{"formula": "Y2CoPt3Si4", "sg": "#115", "xc": "r2SCAN meta-GGA", "mean atomic volume [Å³/atom]": 16.6}
{"formula": "Nb7Si", "sg": "#139", "xc": "DFT (PBEsol)", "mean atomic volume [Å³/atom]": 16.9}
{"formula": "InGeSe", "sg": "#166", "xc": "r²SCAN+rVV10", "mean atomic volume [Å³/atom]": 27.2}
{"formula": "ScCrC2", "sg": "#59", "xc": "r2SCAN meta-GGA", "mean atomic volume [Å³/atom]": 10.3}
{"formula": "VNiAs", "sg": "#62", "xc": "r2SCAN meta-GGA", "mean atomic volume [Å³/atom]": 13.2}
{"formula": "Bi2OS2", "sg": "#129", "xc": "MACE-MPA-0+D3(BJ) (machine-learned potential)", "mean atomic volume [Å³/atom]": 21.5}
{"formula": "Si4C3Ge", "sg": "Pmm2", "case": "at 3 GPa", "xc": "HSE06 hybrid DFT", "mean atomic volume [Å³/atom]": 12.1}
{"formula": "EuMg2Cu9", "sg": "#194", "xc": "r2SCAN meta-GGA", "mean atomic volume [Å³/atom]": 14.5}
{"formula": "Sr2MgAlN3", "sg": "#7", "xc": "r2SCAN meta-GGA", "mean atomic volume [Å³/atom]": 19.1}
{"formula": "Cs4Mn3SnBr12", "sg": "#229", "xc": "r²SCAN+U+rVV10", "mean atomic volume [Å³/atom]": 32.8}
{"formula": "WS", "sg": "P-6m2", "xc": "PET-OMAD-S (machine-learned potential)", "mean atomic volume [Å³/atom]": 14.1}
{"formula": "La3SmCr4O12", "sg": "#6", "xc": "r²SCAN+U", "mean atomic volume [Å³/atom]": 11.7}
{"formula": "D022 TiAl3", "xc": "DFT-LDA", "mean atomic volume [Å³/atom]": 15.2}
{"formula": "Cs2Sc7CCl18", "sg": "#148", "xc": "r²SCAN+rVV10", "mean atomic volume [Å³/atom]": 24.2}
{"formula": "AuICl2", "sg": "#62", "xc": "r²SCAN+rVV10", "mean atomic volume [Å³/atom]": 29.8}
{"formula": "Cs6GaSb3", "sg": "P21/m", "xc": "r²SCAN+rVV10", "mean atomic volume [Å³/atom]": 43.3, "experimental value": "volume = 44.01 Å³/atom (diffraction)"}
{"formula": "ordered AuHgScTe0.5S2.5", "sg": "#1", "xc": "r²SCAN+SOC", "mean atomic volume [Å³/atom]": 25.8}
{"formula": "LaAt2Br", "sg": "Cmcm", "xc": "r²SCAN+rVV10", "mean atomic volume [Å³/atom]": 39.3}
{"formula": "clinopyroxene CaFeSi2O6", "case": "magnetic ordering: ferromagnetic", "xc": "DFT (PBEsol)", "mean atomic volume [Å³/atom]": 11.0, "experimental value": "CaFeSi2O6 (C2/c): volume = 11.23 Å³/atom (100 K, diffraction)"}
{"formula": "ordered HgAl0.5Ga1.5Se2Te2", "sg": "#5", "xc": "DFT (PBEsol)", "mean atomic volume [Å³/atom]": 28.5}
{"formula": "L10 MnIr", "sg": "P4/mmm", "xc": "r2SCAN meta-GGA", "mean atomic volume [Å³/atom]": 13.6, "experimental value": "volume = 13.53 Å³/atom (diffraction)"}
{"formula": "SrCoTeO6", "sg": "#5", "xc": "r²SCAN+U", "mean atomic volume [Å³/atom]": 13.3}
{"formula": "Ti3Ir2Ga3", "sg": "#189", "xc": "DFT (PBEsol)", "mean atomic volume [Å³/atom]": 15.5}
{"formula": "SnPb2S2I2", "sg": "#12", "xc": "HSE06 hybrid DFT", "mean atomic volume [Å³/atom]": 35.1}